Calculated properties

Compound  Symmetry  Case  Method  Remark  Volume [Å³/atom]  expt.
Li5ZnCu  C2, #5  -  HSE12  -  16  -
VIrAl2  Fm-3m, #225  -  DFT-r2SCAN  -  14  -
Cs2Pb2STe2  C2/m, #12  -  DFT-HSE06  -  45  -
Ba2SmInSe5  Cmc21, #36  -  r²SCAN+rVV10  -  30  volume = 29.67 Å³/atom (153 K, diffraction)
LiHF2 (lithium hydrogen fluoride)  R-3m, #166  -  DFT-r2SCAN  -  8  -
Fe6Ga2Al  P-3m1  -  DFT-r2SCAN  -  12  -
Gd2Co5IrPt4  Immm, #71  -  DFT-HSE06  doubtful: the cell isn't fully relaxed  17  -
Ru4Si3Ge3  C222  -  DFT-r2SCAN  -  15  -
Zr4CN3  R-3m, #166  9 GPa  DFT-PBEsol  -  12  -
InS  R3m  -  HSE06+D3  -  25  InS (Pnnm): volume = 23.29 Å³/atom (diffraction)
Cu2HgGa2S5  Cm, #8  -  MACE-MPA-0 (machine-learned potential)  -  21  -
SrAu3Ga4  P4/mmm  -  DFT-r2SCAN  -  21  -
Sr3Sc3Sb4  C2/m, #12  -  DFT-r2SCAN  -  31  -
Ge3Cl2Br4  P-3m1  +1.2% biaxial strain in the (0001) plane  rev-vdW-DF2  -  29  -
NbRh3Ge2  P4/mmm, #123  -  DFT-PBEsol  -  14  -
V2Ru3Si2  R3m, #160  -  DFT-r2SCAN  -  14  -
Zr2CoNi3Ge3  Amm2, #38  biaxially strained by -1% in the (001) plane  PET-OMat-S (machine-learned potential)  -  14  -
TiTaW2  Pmmm  -  SevenNet-l3i5 (machine-learned potential)  -  17  -
Ca3La  P4/nmm  -  DFT-r2SCAN  -  42  -
Y2Mg2Fe  I4/mmm, #139  -  DFT-r2SCAN  -  24  -
YRh2Si2  I4/mmm, #139  -  DFT-r2SCAN  -  16  -
SrAgAlF6  P-31c, #163  -  DFT-r2SCAN  -  14  -
C12H16N2O5S  P-1  -  r²SCAN+rVV10  -  9  -
Hf3S5Te  P3m1, #156  biaxially strained by +1.2% in the (0001) plane  r²SCAN+D3(BJ)  -  24  -
RbLiIn2I8  P-3, #147  -  r²SCAN+rVV10  -  41  -
TaNb2Au  P4/nmm, #129  -  DFT-PBEsol  -  17  -
CeNiAs2  I4/mmm  -  DFT-r2SCAN  -  19  -
Ba2LaRuO6  P-1, #2  16 GPa  DFT-HSE06  not the ground state  14  Ba2LaRuO6 (P-1) at ambient pressure: volume = 15.59 Å³/atom (diffraction)
CV2  P-3m1  -1.2% uniaxial strain along [11-20]  DFT-PBEsol  -  11  unstrained CV2 (Pbcn): volume = 10.99 Å³/atom (diffraction)
Cu3NbSe3Te  R3m, #160  -  DFT-PBEsol  -  23  -
Sr3GeO  Pnma, #62  2 GPa  DFT-PBEsol  -  24  Sr3GeO (Pnma) at ambient pressure: volume = 25.73 Å³/atom (diffraction)
TiNb2Ir5  Pbam, #55  -  DFT-r2SCAN  -  15  -